Simulation summary

cubic KTaO₃ in Pm3̄m by DFT (PBEsol) → mean linear thermal expansivity at 300 K 6.682 10⁻⁶/K, mode-averaged Grüneisen parameter at T = 300 K 1.550, constant-pressure heat capacity at 300 K 101.90 J/(mol K), entropy at 298.15 K 109.55 J/(mol K) [measured: linear thermal expansion coefficient 6.7 10⁻⁶/K (cubic perovskite, single crystal), Grüneisen parameter 1.4 (cubic perovskite, 298 K), heat capacity 100 J/(mol K) (powder, 303.15 K, differential scanning calorimetry)]
cubic Ca₃CdO₄ in Pm3̄m by PET-OMAD-S (machine-learned potential) → mean linear thermal expansivity at 300 K 12.72 10⁻⁶/K, mode-averaged Grüneisen parameter at T = 300 K 1.654, constant-pressure heat capacity at 300 K 175.44 J/(mol K), entropy at 298.15 K 183.36 J/(mol K)
Rh in Fm-3m by DFT (PBEsol) → mean linear thermal expansivity at 300 K 7.691 10⁻⁶/K, mode-averaged Grüneisen parameter at T = 300 K 2.293, constant-pressure heat capacity at 300 K 24.68 J/(mol K), entropy at 298.15 K 30.67 J/(mol K) [measured: linear thermal expansion coefficient 8.4 10⁻⁶/K (293 K, selected literature value), Grüneisen parameter 2.3 (close-packed), heat capacity 25.5 J/(mol K) (293 K, labelled c_v in source), standard entropy 31.5 J/(mol K) (298 K)]
trigonal AlB₅N₆ in P31m by PET-OMAD-S (machine-learned potential) → mean linear thermal expansivity at 300 K 2.067 10⁻⁶/K, mode-averaged Grüneisen parameter at T = 300 K 0.791, constant-pressure heat capacity at 300 K 121.9 J/(mol K), entropy at 298.15 K 61.63 J/(mol K)
cubic Mg₈PbGe₃ in Pm3̄m by DFT (PBEsol) → mean linear thermal expansivity at 300 K 16.17 10⁻⁶/K, mode-averaged Grüneisen parameter at T = 300 K 1.404, constant-pressure heat capacity at 300 K 285.4 J/(mol K), entropy at 298.15 K 383.4 J/(mol K)
CsCl-type RhZn by PET-OMAD-S (machine-learned potential) → mean linear thermal expansivity at 300 K 11.33 10⁻⁶/K, mode-averaged Grüneisen parameter at T = 300 K 2.168, constant-pressure heat capacity at 300 K 47.98 J/(mol K), entropy at 298.15 K 63.76 J/(mol K)
rock-salt CaSe, at a pressure of 1 GPa by PET-OMAD-S (machine-learned potential) → mean linear thermal expansivity at 300 K 15.85 10⁻⁶/K, mode-averaged Grüneisen parameter at T = 300 K 1.573, constant-pressure heat capacity at 300 K 48.56 J/(mol K), entropy at 298.15 K 69.34 J/(mol K) [measured: CaSe (B1, Fm-3m) at ambient pressure: heat capacity 48.1 J/(mol K) (298.15 K); CaSe (Fm-3m) at ambient pressure: standard entropy 67 J/(mol K) (single crystal, 298 K)]
zinc-blende HgS by DFT (PBEsol) → mean linear thermal expansivity at 300 K 2.882 10⁻⁶/K, mode-averaged Grüneisen parameter at T = 300 K 0.341, constant-pressure heat capacity at 300 K 47.00 J/(mol K), entropy at 298.15 K 87.46 J/(mol K) [measured: linear thermal expansion coefficient 7.7 10⁻⁶/K (zincblende, 300 K), heat capacity 48.8 J/(mol K) (sphalerite, 300 K), standard entropy 83.3 J/(mol K) (β (metacinnabar, zincblende), 298 K)]
zinc-blende InAs, at a pressure of 3 GPa by PET-OMAD-S (machine-learned potential) → mean linear thermal expansivity at 300 K 2.292 10⁻⁶/K, mode-averaged Grüneisen parameter at T = 300 K 0.319, constant-pressure heat capacity at 300 K 47.30 J/(mol K), entropy at 298.15 K 77.42 J/(mol K) [measured: InAs (F-43m) at ambient pressure: linear thermal expansion coefficient 4.7 10⁻⁶/K (300 K), Grüneisen parameter 0.57 (high-temperature value, thermal expansion), standard entropy 75.7 J/(mol K) (single crystal, 298 K); InAs (cubic, F-43m) at ambient pressure: heat capacity 47.78 J/(mol K)]
LaSnPb2 in P4/mmm by DFT (PBEsol) → mean linear thermal expansivity at 300 K 17.32 10⁻⁶/K, mode-averaged Grüneisen parameter at T = 300 K 2.032, constant-pressure heat capacity at 300 K 103.44 J/(mol K), entropy at 298.15 K 208.16 J/(mol K)
B1 YS by DFT (PBEsol) → mean linear thermal expansivity at 300 K 11.17 10⁻⁶/K, mode-averaged Grüneisen parameter at T = 300 K 1.855, constant-pressure heat capacity at 300 K 46.96 J/(mol K), entropy at 298.15 K 59.30 J/(mol K)
cubic Na₂O in Fm3̄m by DFT (PBEsol) → mean linear thermal expansivity at 300 K 25.94 10⁻⁶/K, mode-averaged Grüneisen parameter at T = 300 K 1.452, constant-pressure heat capacity at 300 K 69.15 J/(mol K), entropy at 298.15 K 75.09 J/(mol K) [measured: heat capacity 69.1 J/(mol K) (298 K), standard entropy 75.1 J/(mol K) (298 K)]
tetragonal HfSiO₄ in I4₁/amd by DFT (PBEsol) → mean linear thermal expansivity at 300 K 2.757 10⁻⁶/K, mode-averaged Grüneisen parameter at T = 300 K 0.739, constant-pressure heat capacity at 300 K 101.04 J/(mol K), entropy at 298.15 K 91.20 J/(mol K) [measured: linear thermal expansion coefficient 3.6 10⁻⁶/K (298 to 1573 K, XRD)]
rock-salt KI by PET-OMAD-S (machine-learned potential) → mean linear thermal expansivity at 300 K 39.00 10⁻⁶/K, mode-averaged Grüneisen parameter at T = 300 K 1.454, constant-pressure heat capacity at 300 K 51.86 J/(mol K), entropy at 298.15 K 109.84 J/(mol K) [measured: linear thermal expansion coefficient 42 10⁻⁶/K (single crystal), Grüneisen parameter 1.63 (298 K, thermal expansion), heat capacity 52.93 J/(mol K) (298 K), standard entropy 104 J/(mol K) (cubic)]
rock-salt InN by PET-OMAD-S (machine-learned potential) → mean linear thermal expansivity at 300 K 12.78 10⁻⁶/K, mode-averaged Grüneisen parameter at T = 300 K 2.347, constant-pressure heat capacity at 300 K 43.72 J/(mol K), entropy at 298.15 K 48.22 J/(mol K) [measured: InN (P63mc): heat capacity 41.7 J/(mol K) (298 K); InN (hexagonal, P63mc): standard entropy 43.5 J/(mol K) (298 K); InN (wurtzite, P63mc): linear thermal expansion coefficient 3.8 10⁻⁶/K (298 K)]
B3 BeSe, at a pressure of 12 GPa by PET-OMAD-S (machine-learned potential) → mean linear thermal expansivity at 300 K 3.820 10⁻⁶/K, mode-averaged Grüneisen parameter at T = 300 K 0.693, constant-pressure heat capacity at 300 K 36.76 J/(mol K), entropy at 298.15 K 40.18 J/(mol K)